First-principles data

ZrSnS$_2$Se$_2$ in P2/m, P incorporated on the Se sublattice, 25% P | DFT-PBE (remark: doubtful) | density of states N(E) averaged over approximately E$_F$ ± 0.4 eV 0.349 states/eV per atom
SrPdTl$_2$ in Cmcm | r2SCAN+rVV10 | volumetric mass density 9.93 g cm⁻³ | signed distance to the hull of all other phases (positive above) -29 meV atom⁻¹ | energy of cohesion 3.27 eV/atom | density of states at the Fermi energy 0.50 per eV per atom
CsAc$_2$CuSe$_4$ in I$\bar{4}$2d | r2SCAN+rVV10 | net magnetization 0.0 μB/atom
ordered Sn$_{0.5}$Si$_{0.5}$O$_2$ in I$\bar{4}$ | DFT-PBE (remark: doubtful) | hole eff. mass (directional harmonic avg.) 4.705 mₑ
brannerite-type thorium titanate | DFT-r2SCAN | volumetric mass density 6.06 g cm⁻³ | signed distance to the hull of all other phases (positive above) 0 meV atom⁻¹ | energy of cohesion 7.19 eV/atom [expt.: density = 6.08 g/cm³ (β, brannerite, single crystal, from lattice constants, X-ray)]
Li6RhBr8 in I4/mmm | DFT-r2SCAN (remark: the magnetic order is undecided) | maximum atomic magnetic moment μ$_{max}$ 0.76 μB | magnetization 0.04 T | energy by which FM order is favored over the best competing order 0.0 meV per magnetic atom
HfAs$_2$O$_7$ (hafnium pyroarsenate) in R$\bar{3}$ | DFT-r2SCAN | high-frequency dielectric constant 2.80 | wavenumber of the lowest optical phonon at the Γ point 42 cm^-1 | frequency of the highest optical mode at the Γ point (LO–TO splitting included) 1076 cm^-1
rutile magnesium fluoride | HSE06@PBE | calculated smallest direct gap 9.055 eV [expt.: band gap = 12.2 eV]
PbSnSb2Te2 in P3m1 | DFT-PBEsol | average volume per atom 31 Å³ per atom
TlCu3Se2 in P-3m1 | DFT-HSE06 | calculated energy gap 1.7 eV
K$_2$AsO$_2$(N$_3$) in Ama2 | r2SCAN+rVV10 | average volume per atom 17 Å³ per atom
RbBiS$_2$ in R$\bar{3}$m | DFT-PBE | volumetric mass density 5.05 g cm⁻³ | signed distance to the hull of all other phases (positive above) -59 meV atom⁻¹ | energy of cohesion 3.14 eV/atom
AuGa in Pnma | DFT-r2SCAN | average volume per atom 18 Å³ per atom [expt.: volume = 17.14 Å³/atom (diffraction)]
UIn$_3$ in I4/mmm | DFT-r2SCAN | net magnetization 0.0 μB/atom
B2 ZrRu, at 2 GPa | DFT-r2SCAN | ρ(300 K) 6 uOhm cm
A15 V$_3$Sn | DFT-PBEsol | lowest optical phonon frequency at Γ (imaginary shown as negative) 92.23 cm^-1
TaNb in P4/nmm | DFT-PBEsol (remark: without LO-TO splitting) | maximum zone-center phonon frequency (no LO-TO splitting) 218 cm^-1
MgSiS$_3$ in R$\bar{3}$ | mBJ | m$_e$* 0.60 mₑ
ScNi$_4$Zn in F$\bar{4}$3m | DFT-r2SCAN | average volume per atom 12 Å³ per atom
LiPtIn$_2$ in Fm$\bar{3}$m | DFT (LDA) | calculated energy gap 0.0 eV
CuPt-ordered InAs$_{0.5}$Sb$_{0.5}$ in R3m | DFT-PBE | lowest optical phonon frequency at Γ (imaginary shown as negative) 36.72 cm^-1
Zr$_6$RuSb$_2$ in P$\bar{6}$2m | DFT-r2SCAN | calculated energy gap 0.0 eV
TlGaPAs in R3m | DFT (LDA) | elastic tensor component C$_{44}$ 30.40 GPa | ν$_{VRH}$ 0.282 | v$_L$ (polycrystal) 4.165 km/s | isotropic aggregate V$_S$ 2.294 km/s | θ$_D$ from the mean sound velocity 263.1 K
AlB2-type niobium diboride in P6/mmm | PET-MAD-S 1.6 (machine-learned potential) | average volume per atom 9 Å³ per atom